Compound; Symmetry; System; Functional; Remark; Result; experiment
Cr3Se8Te; P-3m1; -; hybrid DFT (HSE06); -; largest single-site spin moment (m_max) 3.076 μ_B; -
Cl6HgMnNa2; R3; opposite spins on successive (10-11) layers; hybrid DFT (HSE06); -; largest single-site spin moment (m_max) 4.567 μ_B; -
ClCrS; P3m1; -; HISS; -; largest single-site spin moment (m_max) 3.043 μ_B; -
V3MoSe2Te6; P3m1; -; SCAN; -; largest single-site spin moment (m_max) 1.410 μ_B; -
Se2V; Pnma; -; hybrid DFT (HSE06); -; largest single-site spin moment (m_max) 1.591 μ_B; -
IrO4Sr2; P4/mmm; -2% biaxial strain parallel to (100); DFT (r2SCAN); -; "largest single-site spin moment (m_max) 1.663 μ_B; strain energy 7.975 meV atom⁻¹; mean biaxial stress (tension positive) -3.733 GPa"; IrO4Sr2 (I41/acd): ordered moment 0.208 μB (for Ir, at 4 K, by neutron diffraction, on a single crystal)
VGeO4; I-4; -1% uniaxial strain along [001]; HISS; -; "largest single-site spin moment (m_max) 0.799 μ_B; strain energy 0.293 meV atom⁻¹; stress along the uniaxial loading direction (positive for tension) -0.483 GPa"; -
CdI2-type Br2V; P-3m1; two-dimensional (2D) nanosheet, 1-layer-thick film; HISS; not the ground state; largest single-site spin moment (m_max) 2.757 μ_B; -
CoCu2O5Si; C2/m; -; DFT (r2SCAN); -; largest single-site spin moment (m_max) 2.690 μ_B; -
Ba2CuO7Si2; P-421m; at a pressure of 6 GPa; r²SCAN0; -; largest single-site spin moment (m_max) 0.818 μ_B; -
MnTe; Cmc21; uniaxial [100] strain of +1.6%; optB88-vdW+U; -; "largest single-site spin moment (m_max) 4.536 μ_B; strain energy 0.752 meV atom⁻¹; stress along the uniaxial loading direction (positive for tension) 0.469 GPa"; unstrained MnTe (NiAs type, P63/mmc): ordered moment 5 μB (for Mn)
MnS2; Fd-3m; in the TiS2 lattice; MS-PBEl; -; largest single-site spin moment (m_max) 3.147 μ_B; unstrained MnS2 (pyrite, Pa-3): ordered moment 5 μB (for Mn)